DFT results

According to WC, TaGaSrO5 [#15] has a mh* (harmonic average over directions) of 2.518 m_0.

According to DFT-LDA, HgCd5Te6 [#157] (remark: doubtful: the gap is so narrow that the bands may be inverted) has a mh* (harmonic average over directions) of 0.073 m_0.

According to DFT (PBEsol), Al6PAs5 [C222] has a mh* (harmonic average over directions) of 0.250 m_0, a G_VRH of 40.49 GPa, a Hill Young's modulus EH of 102.8 GPa, a Poisson's ratio from the Hill-averaged bulk and shear moduli of 0.270 and an empirical-model Hv of 6.115 GPa.

At the HLE16 level, HgSrGeSe4 [#40] shows a mh* (harmonic average over directions) of 0.923 m_0.

According to MS1, TaRb3Te4 [#217] (+3.6% biaxial strain in the (001) plane) has a mh* (harmonic average over directions) of 1.015 m_0, an energy difference ΔE with respect to the unstrained lattice of 8.422 meV atom⁻¹ and a direction-averaged in-plane stress σip (positive for tension) of 0.793 GPa.

At the optB88-vdW level, AlLaSe2 [#31] shows a mh* (harmonic average over directions) of 0.367 m_0.

According to vdW-DF3-opt1, YHSeS [#6] has a mh* (harmonic average over directions) of 0.549 m_0, a G_VRH of 17.23 GPa, a Hill Young's modulus EH of 43.11 GPa, a maximum zone-centre phonon frequency ω_max of the modelled cell of 2502 cm-1 and a Poisson's ratio from the Hill-averaged bulk and shear moduli of 0.251.

At the DFT (r2SCAN) level, MnK2S2 [#72] shows a mh* (harmonic average over directions) of 1.143 m_0 and a max. atomic spin moment ms of 4.343 μB. In the lab, it shows an ordered moment of 2.279 μB (orthorhombic MnK2S2 type, single crystal, for Mn, 4 K, single-crystal neutron diffraction).